| Crystal | Space group | Case | Method | Remark | Result | experiment |
|---|---|---|---|---|---|---|
| Ti2Ge | P4/nmm | - | DFT (r2SCAN) | - | magnetic moment 0.00 μB/atom | - |
| LaMn2SiC | Cmcm | - | DFT (r2SCAN) | - | magnetic moment 0.00 μB/atom | - |
| Ti2TaS6 | P-31m | - | anisotropic Eliashberg theory in r2SCAN | - | T_c (anisotropic Eliashberg, r2SCAN) 0.9 K | - |
| K2EuWO4(PO4) | Ibca | - | DFT (r2SCAN) | - | ⟨q_Bader⟩(K) 0.89 e; ⟨q_Bader⟩(Eu) 2.20 e; ⟨q_Bader⟩(W) 2.92 e; ⟨q_Bader⟩(P) 3.87 e; ⟨q_Bader⟩(O) -1.35 e | - |
| BiCd2Mn2InTe4 | Imm2 | - | r2SCAN+rVV10 | - | average volume per atom 33.7 Å^3/atom | - |
| HfSnO3 | R-3 | - | r2SCAN+rVV10 | - | phonon free energy F_ph(50 K) 58 meV/atom; phonon free energy F_ph(100 K) 55 meV/atom; phonon free energy F_ph(200 K) 43 meV/atom; phonon free energy F_ph(298 K) 22 meV/atom; phonon free energy F_ph(600 K) -78 meV/atom; phonon free energy F_ph(1000 K) -267 meV/atom | - |
| V8C3N2 | C2/m | - | DFT (r2SCAN) | - | shear elastic modulus 126 GPa; elastic modulus (E) 322 GPa; Poisson ratio 0.28; density ρ 5.90 g cm⁻³; inverse volume compressibility 239 GPa; A_U 0.37 | - |
| Mg2AsN3 | Cmc21 | vanadium substituting for Mg, reservoirs: phases into which the host would decompose | r2SCAN with HSE06 band edges | - | defect formation energy ΔH_D,q (q = -3, E_F = E_V) 16.08 eV | - |
| NH4AgCl3 | P-4m2 | - | DFT (r2SCAN) | - | average volume per atom 14.5 Å^3/atom | - |
| Mo3Si(111) on CaZn2P2(0001) | - | - | r2SCAN+rVV10 | - | minimum atom–atom distance between film and substrate 2.47 Å; interface dipole potential step ΔV -0.118 eV | - |
| molybdenum triiodide | C2/m | - | hybrid DFT (HSE06) | - | magnetic moment 0.00 μB/atom | - |
| chalcopyrite silver gallium telluride | - | neutral V_Te defect, Te-rich chemical potentials | r2SCAN+rVV10 | - | unrelaxed E_form 3.51 eV; Δμ_tot 0.0 Bohr magnetons | - |
| WSe2(0001) with an AlAs(110) overlayer | - | - | r2SCAN+rVV10 with HSE06 band edges | - | band offset VBM(AlAs) − VBM(WSe2) -0.62 eV; band offset CBM(AlAs) − CBM(WSe2) -0.05 eV | - |
| Cs2CaIBr3 | Immm | - | r2SCAN+rVV10 | - | ⟨q_Bader⟩(Cs) 0.86 e; ⟨q_Bader⟩(Ca) 1.53 e; ⟨q_Bader⟩(I) -0.77 e; ⟨q_Bader⟩(Br) -0.83 e | - |
| WMoSe4 | Cmm2 | - | r2SCAN+rVV10 | - | principal component of the electric field gradient at the tungsten site -18.1 ×10²¹ V/m²; quadrupole asymmetry parameter for tungsten 0.01; principal component of the electric field gradient at the molybdenum site -6.64 ×10²¹ V/m²; quadrupole asymmetry parameter for molybdenum 0.18; size of the Mo NMR quadrupolar coupling C_Q 3.53 MHz; highest Mo NQR frequency 1.05 MHz | - |
| SrCaAuCu | Amm2 | - | DFT (PBEsol) | - | mean density of states in a window of roughly ±0.2 eV centred on E_F 0.549 states/eV per atom; average v_F 4.880 10⁵ m/s; isotropic shear modulus μ (Hill approximation) 19.34 GPa; VRH Young's modulus 50.23 GPa; isotropically averaged Drude plasma energy 4.242 eV; ⟨ρλ⟩ (orientational average) 15.85 10⁻¹⁶ Ω m² | - |
| kroehnkite Na2Cu(SO4)2·2H2O(100) | - | outermost layer half a plane of CuO2, subsurface H, from the bulk band edges | DFT (r2SCAN) | - | valence band maximum below the vacuum level 6.78 eV | - |
| Ti2VMo9 | Immm | - | PET-MAD-S 1.6 (machine-learned potential) | - | isotropic shear modulus μ (Hill approximation) 75.32 GPa; VRH Young's modulus 197.6 GPa; largest normal-mode wavenumber at the simulation cell's Brillouin-zone center 273.9 cm^-1; energy of mixing ΔE_mix (reference states: VMo3 and TiMo3, both in space group Fm-3m) -2.410 meV/atom; isotropic Poisson ratio (VRH) 0.312; longitudinal sound speed in the polycrystalline material 5.519 km s⁻¹ | - |
| Ni8Ir2Ge | C2/m | - | r2SCAN+SOC | - | MAE density 1.02 MJ/m³; MAE 0.080 meV per magnetic atom; anisotropy field 6.1 T; κ (magnetic hardness) 2.68; theoretical maximum energy product 35 kJ/m³; μ₀M_spin 0.42 T | - |
| AgSnF5 | C2/c | electrons | r2SCAN+SOC | - | 600 K Seebeck coefficient when doped to 1e+18 carriers per cubic centimeter -501 uV/K; 600 K Seebeck coefficient when doped to 1e+19 carriers per cubic centimeter -306 uV/K; 600 K Seebeck coefficient when doped to 1e+20 carriers per cubic centimeter -129 uV/K | - |
| LaCoCuGa2 | P4/nmm | - | DFT (r2SCAN) | - | principal component of the electric field gradient at the lanthanum site 3.70 ×10²¹ V/m²; quadrupole asymmetry parameter for lanthanum 0.00; size of the La NMR quadrupolar coupling C_Q 18.4 MHz; highest La NQR frequency 3.95 MHz; principal component of the electric field gradient at the cobalt site -1.44 ×10²¹ V/m²; quadrupole asymmetry parameter for cobalt 0.00 | - |
| RbZn4AsP2 | P4/mmm | - | r2SCAN+SOC | - | energy separation between the VBM and the split-off band 0.14 eV; spin-orbit-induced spin splitting in the valence band 0.00 meV; spin-splitting coefficient α_VB 0.00 eV Å; conduction-band spin splitting 0.00 meV; conduction-band spin-splitting constant α 0.00 eV Å | - |
| TiSi2C3 | Imm2 | - | SevenNet-0 (machine-learned potential) | - | bulk modulus B_0 201 GPa | - |
| Rb2K3AgO2Te | Pmm2 | biaxially strained by +3% in the (100) plane | TASK | - | calculated smallest direct gap 3.138 eV | - |
| La2AuIn3 | Pmm2 | - | DFT (r2SCAN) | - | calculated band-gap energy 0.00 eV | - |
| ordered Mg0.25Cd0.25Zn0.5S | I-42m | - | DFT (r2SCAN) | - | energy above the convex hull 25 meV/atom; cohesion energy 3.28 eV/atom; density ρ 3.79 g cm⁻³ | - |
| RbTmS2(0001) on CaS(100) | - | - | r2SCAN+rVV10 | - | work of separation (WoS) 0.157 J/m2; minimum atom–atom distance between film and substrate 3.63 Å; interface dipole potential step ΔV -0.626 eV | - |
| WMo2Te6 | P3m1 | - | r2SCAN+rVV10 shifted to the HSE06 gap | - | calculated absorption onset relative to the band gap 0.21 eV; direct absorption onset at α = 10 μm⁻¹ 1.57 eV; direct absorption coefficient at 589 nm 27 per μm; η_max of an ideal 0.5 μm thick solar cell (direct transitions only) 28.0 % | - |
| cubic BaZrO3 | Pm-3m | Br substituting for O, 1 in 24 | BEEF-vdW | doubtful | total spin magnetic moment of the cell 0.039 Bohr magnetons; largest local magnetic moment (spin contribution) 0.029 Bohr magnetons | - |
| SnP2O6F2 | P-3 | - | r2SCAN+rVV10 | - | formation enthalpy -2.44 eV/atom | - |
| In3GaAs4 | Pmm2 | - | HSEsol+SOC | - | calculated largest energy gap near the Fermi level 0.437 eV; calculated energy of the lowest unoccupied state relative to the highest occupied state 0.437 eV | In0.75Ga0.25As (alloy, F-43m): band gap 0.57 eV (12 K, band-to-band photoluminescence peak) |
| Ba5BiAsO2 | Cm | - | SevenNet-0+D3(BJ) (machine-learned potential) | - | isotropic shear modulus μ (Hill approximation) 15.23 GPa; VRH Young's modulus 39.17 GPa; isotropic Poisson ratio (VRH) 0.286; longitudinal sound speed in the polycrystalline material 3.021 km s⁻¹; speed of sound (shear waves, polycrystal) 1.654 km s⁻¹; Debye temperature from elastic wave velocities 170.8 K | - |